| compound | space group | system | method | remark | result | experimental value |
|---|---|---|---|---|---|---|
| Gd2S3-type yttrium(III) oxide | Pnma | T/K = 300 | r2SCAN | - | median phonon MFP for thermal transport 5.8 nm; median group speed of heat-conducting phonon modes 3.1 km s⁻¹; median lifetime of heat-carrying phonons 2.0 ps | - |
| orthorhombic Mg3PN | Pnma | - | r2SCAN | - | K/G 1.27; longitudinal elastic wave velocity (vl) 8.51 km s⁻¹; transverse sound velocity 5.28 km s⁻¹; average sound velocity 5.82 km s⁻¹; ΘD 712 K; κL,min 1.8 W m⁻¹ K⁻¹ | - |
| triclinic BaCuCr2O8 | P-1 | - | r2SCAN+U | - | mean local plus induced spin moment per Cu atom 1 μB | - |
| rhombohedral PdPt3Se8 | R-3m | - | r2SCAN + SOC | The undoped crystal's own electrons and holes change the coefficient by 10 μV/K or more up to 10²⁰ per cm³ at 300 K, up to 10²⁰ at 600 K and up to 10²¹ at 900 K, and the second set's often at heavier doping and lower temperature too. Those values, of which some even have their sign reversed, hang on the overlap, and on giving electrons and holes the same relaxation time. r2SCAN can close a real gap. HSE06 gives these bands a gap of 0.06 eV | intrinsic carrier concentration ni at T = 300 K 7e+19 per cm³; intrinsic carrier concentration ni at T = 600 K 1.2e+20 per cm³; intrinsic carrier concentration ni at T = 900 K 2e+20 per cm³ | - |
| monoclinic C10H10FN2O2V | C2/c | - | r2SCAN+rVV10 | - | nitrogen electric field gradient (Vzz) -5.78 ×10²¹ V/m²; η of the EFG at N 0.12; magnitude of the N quadrupole coupling constant 2.86 MHz; highest N NQR frequency 2.23 MHz; vanadium electric field gradient (Vzz) 9.81 ×10²¹ V/m²; η of the EFG at V 0.09 | - |
| tetragonal CuAl5Te8 | P-42m | - | HSE06 | - | computed lowest direct bandgap 1.74 eV | - |
| amorphous Hf49Sc35La16 oxide | - | - | r2SCAN+rVV10 | a learned potential made the glass | mass density 7.13 g/cm³ | - |
| cubic Li3TlTiS4 | P-43m | Al substituting for Ti | r2SCAN+rVV10 with HSE06 band edges | further charges may be stable | ZPL energy for electron capture by the 0 charge state 2.36 eV; Franck-Condon shift dFC for capture of an electron by a center of charge 0 0.79 eV; avg. phonon energy (e⁻ capture at q = 0) 34 meV; S (Huang–Rhys, lower bound) for e⁻ capture at q = 0 23.5; classical ΔEb for nonradiative electron capture at charge 0 0.77 eV; PL peak position for radiative electron capture by the 0 charge state 1.57 eV | - |
| Hg5SeTe4 | R3m | - | r2SCAN | - | mean atomic volume 34 Å³ per atom | - |
| monoclinic FrLiF2 | C2/c | - | r2SCAN | - | CBM effective mass 0.42 m0 | - |
| rhombohedral Sc2VMoO6 | R3 | - | r2SCAN+U | - | Sc phonon band center 276 1/cm; V phonon band center 292 1/cm; Mo phonon band center 227 1/cm; O phonon band center 432 1/cm | - |
| hexagonal hafnium digermanide (HfGe2) | P6222 | - | r2SCAN | - | frequency of the lowest Γ-point optical mode (negative values denote imaginary frequencies) 85.76 1/cm | - |
| orthorhombic ZrICl2 | Cmcm | - | r2SCAN+rVV10 shifted to the HSE06 gap | - | high-frequency relative permittivity 12.6; zero-frequency electronic birefringence Δn(0) 3.502; birefringence Δn at 589 nm 1.977; direct optical absorption onset E_onset at 1 μm⁻¹ 1.03 eV; computed energy difference ΔE (absorption onset minus band gap) 0.15 eV | - |
| tetragonal perovskite barium titanium oxide | - | - | HSE06+D3 | - | mean atomic volume 12 Å³ per atom | volume 12.86 Å³/atom (diffraction) |
| double perovskite barium yttrium tantalate | Fm-3m | N substituting for O | HSE06 | The perfect crystal gains by a distortion that a defect or a carrier set off in another calculation, so it is probably unstable at 0 K, and these numbers are for the undistorted form | triple donor level (+2/+3) above Ev 0.83 eV; triple donor level (+2/+3) below Ec 4.13 eV; acceptor level (−1/0) above Ev 1.84 eV; acceptor level (−1/0) below Ec 3.12 eV | - |
| orthorhombic KTl2Cl3 | Immm | - | r2SCAN+rVV10 | - | mean atoms-in-molecules (AIM) charge on K 0.85 e; mean atoms-in-molecules (AIM) charge on Tl 0.72 e; mean atoms-in-molecules (AIM) charge on Cl -0.77 e | - |
| cubic Rb2PdH6 | Fm-3m | - | PBEsol | without LO-TO splitting | highest phonon wavenumber at q = 0 (without LO–TO splitting) 1951 1/cm | - |
| tetragonal EuH2SiO4 | I-42d | - | r2SCAN | - | me* (DOS) 0.27 m0; Nc at 300 K 3.6e+18 per cm³; energy separation to the next conduction band of the same spin 0.51 eV; energy distance to the bottom of the conduction band of opposite spin 0.26 eV; VB1–VB2 splitting in the spin channel of the VBM 0.00 eV | - |
| rhombohedral Rb4La3NpSe8 | R-3m | - | r2SCAN+rVV10 | - | CBM effective mass 0.67 m0 | - |
| Se0.51Sb0.23As0.17P0.09 glass | - | - | r2SCAN+rVV10 | a learned potential made the glass | mass density 4.826 g/cm³; modulus of elasticity in tension 20.375 GPa; mean coordination number 2.580; bond length averaged over all bonds 2.537 Å; formation energy -0.075 eV/atom | - |
| ZnZr4In5 | P4/mmm | - | HSE06 | - | mean atomic volume 22 Å³ per atom | - |
| Mg3WO6 | R-3 | - | r2SCAN | - | mean atomic volume 11 Å³ per atom | - |
| Ca4MnO5 | I4/m | - | r2SCAN+U | - | per-atom electron population of the occupied Mn(3d) states 5.2; centre of gravity of the occupied Mn 3d states with respect to the top of the valence band -2.58 eV; per-atom electron population of the occupied O(2p) states 5.4; centre of gravity of the occupied O 2p states with respect to the top of the valence band -2.24 eV | - |
| InYSe2 | Cmme | - | HSE06 | doubtful: it includes the strain energy of another functional's geometry | formation energy from the elements -1.3 eV/atom | - |